Simulation summary

Q: What does DFT-PBEsol give for L12 scandium trialuminide [Pm-3m, #221]?
A: The electrical resistivity at 300 K is 6 μΩ·cm.

Q: What does r2SCAN+rVV10 give for orthorhombic LaPS3Se [Pnnm, #58]?
A: The magnetic moment per atom is 0.0 μB/atom.

Q: What does r2SCAN+D4 give for orthorhombic tellurium dioxide (TeO2) [P2_12_12_1, #19]?
A: The average volume per atom is 15 Å^3/atom.
Experiment gives it a volume of 15.23 Å³/atom (diffraction).

Task: estimate the GW (G₀W₀@PBE) result for cubic Mg3O4Zn [Pm-3m, #221].
Answer: calculated E_gap 4.5 eV

Task: estimate the MACE-MPA-0 (machine-learned potential) result for rhombohedral Cu3Ga2 [R-3m, #166].
Answer: E_f 0.0 eV per atom

Q: What does PBE+D3(BJ) give for tetragonal CaCl2H2Na2 [P4/mmm, #123]?
A: The effective mass of electrons is 0.62 m0.

Q: What does r2SCAN+rVV10 give for ZnNbVO6 [Cm] (remark: without LO-TO splitting)?
A: The ω_max(Γ) is 932 cm^-1.

Q: What does r2SCAN+rVV10 give for orthorhombic Cu2Fe2S3 [Cmcm, #63]?
A: The maximum local magnetic moment is 2.88 μB and the μ_0M is 0.00 T.